First-principles data

formula, space group, system, measured, method, remark, result
K2CaCdSb2, P-4m2, -, -, r2SCAN+rVV10+SOC, -, formation enthalpy -0.78 eV/atom
monoclinic CoAlB2O6, P21/c, "temperature: 300, grain: 20", -, Boltzmann equation in r2SCAN, -, "lattice thermal conductivity (κ_xx + κ_yy + κ_zz)/3 at 300 K (r2SCAN, BTE) 42.07 W/(m·K); worst-direction phonon thermal conductivity k_ph at 300 K (Boltzmann transport, r2SCAN) 36.68 W/(m·K); lattice thermal conductivity anisotropy ratio κ_max/κ_min at 300 K (BTE, r2SCAN) 1.23; mean relative phonon linewidth at 300 K (BTE, r2SCAN) 0.48 %; off-diagonal fraction κ_OD/κ_L at 300 K (BTE, r2SCAN) 1.12 %; r²SCAN κ_l,avg at T = 300 K and grain size d = 20 nm 12.0 W/(m·K)"
triclinic TcCl4F, P-1, -, -, r2SCAN+rVV10, -, orbital-resolved DOS at E_F for Tc 4d (eV⁻¹ per Tc atom) 0.83; orbital-resolved DOS at E_F for Cl 3p (eV⁻¹ per Cl atom) 0.28; orbital-resolved DOS at E_F for F 2p (eV⁻¹ per F atom) 0.039
B4 ZnO, -, S atom occupying an O lattice site complexed with a Zn-site vacancy (S_O–V_Zn), -, HSE06, S_O–v_Zn can rearrange into a lower defect, E_bind for Fermi energy at mid-gap (isolated defects minus complex) 1.53 eV; E_bind for Fermi energy at the conduction band edge (isolated defects minus complex) 0.69 eV; E_bind for neutral pair from neutral constituents (isolated defects minus complex) 2.22 eV
In-doped Ti5Si3(10-11)/Si(001) interface (In on Si site), -, 1.69 × 10¹⁴ atoms per square centimeter, -, HSE06, another sort of site lies lower; an idealized interface; the same calculation in r2SCAN failed its lab check, Schottky barrier height for electrons 0.60 eV; p-type Schottky barrier height 0.55 eV
ThSi2, I41/amd, -, -, r2SCAN, -, V_zz(Th) 7.37 ×10²¹ V/m²; thorium electric field gradient (EFG) asymmetry parameter 0.00; magnitude of the Th quadrupole coupling constant 554 MHz; highest nuclear quadrupole resonance frequency of thorium 166 MHz; V_zz(Si) -3.16 ×10²¹ V/m²; silicon electric field gradient (EFG) asymmetry parameter 0.07
3C-SiC, F-43m, B on C's site next to B on C's site, -, HSE06, -, trap level E_t − E_v (0/1+) 0.10 eV; trap depth E_c − E_t (0/1+) 2.13 eV; trap level E_t − E_v (1-/0) 1.17 eV; trap depth E_c − E_t (1-/0) 1.06 eV; trap level E_t − E_v (2-/1-) 1.68 eV; trap depth E_c − E_t (2-/1-) 0.55 eV
rhombohedral ZrScN2, R-3m, -, -, r2SCAN, -, total e–ph coupling constant 0.54; percentage of the electron-phonon coupling constant λ from the three lowest branches 30 %; superconducting critical temperature T_c 4.3 K; anisotropic superconducting transition temperature 4.1 K; McMillan T_c 4.8 K; T_c^AD 4.9 K
trigonal Al4LaSi3, P-3m1, -, -, r2SCAN, -, ρ 3.25 g/cm3; energy above the lowest-energy combination of other phases 83 meV/atom; cohesion energy 4.24 eV/atom; density of states at the Fermi level 0.22 per eV per atom
Sr2Ag2Pd2ZnGe3, P-4m2, 1 + 1 superlattice, -, revTPSS, -, N(E) within ~0.4 eV of E_F 0.442 states/eV per atom
tetragonal SnZr4Si, P4/mcc, -, -, r2SCAN, -, Bader partial charge averaged over Zr sites 0.81 e; Bader partial charge averaged over Sn sites -1.42 e; Bader partial charge averaged over Si sites -1.80 e
CoSi in contact with ZnS(001), -, -, -, r2SCAN, -, interface energy 1.97 J/m2
hexagonal CuCo3LaC, P6/mmm, -, -, r2SCAN, -, d ln μ/d ln V of the magnetic moment μ 4.52; bulk modulus B 151 GPa
orthorhombic GaRh2, Pnma, -, -, r2SCAN, -, reflectivity for light of wavelength 450 nm 59 %; reflectivity for light of wavelength 550 nm 67 %; reflectivity for light of wavelength 633 nm 67 %; reflectivity for light of wavelength 650 nm 67 %
NiAs(10-10) deposited on tetragonal ZrO2(100), -, -, -, r2SCAN+rVV10, -, shortest interfacial contact distance 1.89 angstrom; dipole potential step across the interface 2.22 eV
monoclinic V3YBa2O11, P21/c, -, -, r2SCAN+SOC, -, valence-band spin splitting 0.00 meV; spin-splitting coefficient α_VB 0.00 eV Å; conduction-band spin splitting Δ_c 0.00 meV; CB spin-splitting coefficient α 0.00 eV Å
MnInF3, P-1, "(100) surface, ending in In over F, from the bulk band edges", -, HSE06, -, CBM depth below vacuum 2.99 eV
monoclinic Cu2O, P21/m, "(1 2 0) facet, outermost layer half a layer of Cu, subsurface O", -, r2SCAN, -, γ_surf 0.75 J/m2
ZnGeO3 ilmenite, -, "Li atom occupying a Zn lattice site (Li_Zn), under the most favorable growth conditions for the defect", -, r2SCAN with HSE06 band edges, -, ΔH_f (E_F = E_VBM + E_g/2) 0.73 eV
orthorhombic Zn2Ni5B2, Cmce, -, -, r2SCAN, -, calculated band gap 0.00 eV
Fe2(C2O4)(HPO4)2·2H2O, P-1, -, -, r2SCAN+U+rVV10, -, Bader partial charge averaged over Fe sites 2.04 e; Bader partial charge averaged over H sites 0.65 e; Bader partial charge averaged over C sites 1.76 e; Bader partial charge averaged over P sites 3.90 e; Bader partial charge averaged over O sites -1.38 e
In4NP2Sb, P3m1, P3m1 order with 10% unlike pairs, -, MACE-MPA-0 (machine-learned potential), -, average volume per atom 25.9 Å3/atom
orthorhombic BiPd5, Cmme, -, -, HSE06, -, average volume per atom 16.3 Å3/atom
orthorhombic PbSO3, Pnma, -, "PbSO3 (P21/m): refractive index 2.052 (at 589 nm, immersion liquids)", HSE06, -, electronic contribution to the dielectric constant 3.95; index of refraction (n) 1.99; birefringence 0.022; below-bandgap Fresnel reflectance 0.109; electronic polarizability volume 8.78 Å³ per formula unit